We ran r2SCAN on Cu<sub>2</sub>CdIn<sub>2</sub>Se<sub>5</sub> (space group Cm, monoclinic) (-1.6% biaxial strain in the (001) plane) and found that its calculated E<sub>gap</sub> is 0.00 eV. When a (110) film of ordered SrMg<sub>0.5</sub>Zn<sub>0.5</sub> (about 14 Å thick (on the ordered crystal's own axes)) is calculated with HSE06, the calculated E<sub>gap</sub> is 0.00 eV. We ran HSE06 on Sc<sub>4</sub>ZrHg (space group P4/mmm, tetragonal) and found that its calculated E<sub>gap</sub> is 0.00 eV. We ran HSE06 on Rb2PdMoS4 (space group Fddd) and found that its calculated E<sub>gap</sub> is 1.31 eV. We ran HSE06 on ordered Rb<sub>0.5</sub>K<sub>0.5</sub>PF<sub>4</sub> (space group C2, monoclinic) and found that its calculated E<sub>gap</sub> is 6.04 eV. We ran HSE06 on PbNiF<sub>6</sub> (space group R-3, rhombohedral) and found that its calculated E<sub>gap</sub> is 3.13 eV. When Bi3TaO7 (space group C2221) is calculated with GW (G₀W₀@r2SCAN), the calculated E<sub>gap</sub> is 3.57 eV. When ordered LaYAl<sub>1.5</sub>Ga<sub>0.5</sub> (space group P-4m2, tetragonal) is calculated with HSE06, the calculated E<sub>gap</sub> is 0.00 eV. We ran HSE06 on Li<sub>2</sub>Ba<sub>2</sub>UO<sub>6</sub> (space group R-3m, rhombohedral) and found that its calculated E<sub>gap</sub> is 4.19 eV. When Ga<sub>7</sub>Sb<sub>5</sub>As<sub>2</sub> (space group R3m, rhombohedral) (at 4 GPa) is calculated with BLYP, the calculated E<sub>gap</sub> is 0.00 eV. We ran DD-RSH-CAM with spin-orbit coupling on Ba<sub>2</sub>YInTe<sub>5</sub> (space group Cmc2<sub>1</sub>, orthorhombic) and found that its calculated E<sub>gap</sub> is 1.48 eV. Experimentally, it has a band gap of 1.36 eV (powder, diffuse reflectance). We ran HSE06 on Rb2BaAs2O6 (space group C2/m) and found that its calculated E<sub>gap</sub> is 5.24 eV. We ran HSE06 on YIn<sub>3</sub>Se<sub>4</sub> (space group R-3m, rhombohedral) and found that its calculated E<sub>gap</sub> is 0.41 eV. We ran DD-RSH-CAM with spin-orbit coupling on ZnSnF<sub>4</sub> (space group C2/c, monoclinic) and found that its calculated E<sub>gap</sub> is 5.48 eV. We ran HSE06 on Au<sub>3</sub>InSb<sub>2</sub> (space group Cmcm, orthorhombic) (+1% uniaxial strain along [100]) and found that its calculated E<sub>gap</sub> is 0.00 eV. We ran r2SCAN on RuSb (space group Pnma, orthorhombic) and found that its calculated E<sub>gap</sub> is 0.00 eV. Measurements on RuSb (Pnma) find a band gap of 0 eV (a metal, no gap). We ran GLLB-SC on the CaO<sub>2</sub>(001) surface (space group Immm, orthorhombic) (11.4 Å film) and found that its calculated E<sub>gap</sub> is 4.34 eV. We ran r2SCAN+rVV10 on K3TaTe2S2 (space group Fmm2) and found that its calculated E<sub>gap</sub> is 1.91 eV. We ran HSE06 on CaCO<sub>3</sub>·5H<sub>2</sub>O (space group Cc, monoclinic) and found that its calculated E<sub>gap</sub> is 6.66 eV. We ran rev-vdW-DF2 on CH<sub>5</sub>NS<sub>2</sub> (space group Pc, monoclinic) (at 4 GPa) and found that its calculated E<sub>gap</sub> is 1.22 eV. We ran optB88-vdW on SnGe3 (space group R3m) (at 1.5 GPa) and found that its calculated E<sub>gap</sub> is 0.00 eV. We ran AM05 on Hf<sub>5</sub>C<sub>4</sub>O (space group R-3m, rhombohedral) and found that its calculated E<sub>gap</sub> is 0.00 eV. We ran optB88-vdW on Sc<sub>2</sub>Al (space group P6<sub>3</sub>/mmc, hexagonal) (+1% biaxial strain in the (10-10) plane) and found that its calculated E<sub>gap</sub> is 0.00 eV. We ran r2SCAN+rVV10 on C<sub>11</sub>H<sub>15</sub>BINO<sub>4</sub> (space group P2<sub>1</sub>, monoclinic) and found that its calculated E<sub>gap</sub> is 3.83 eV.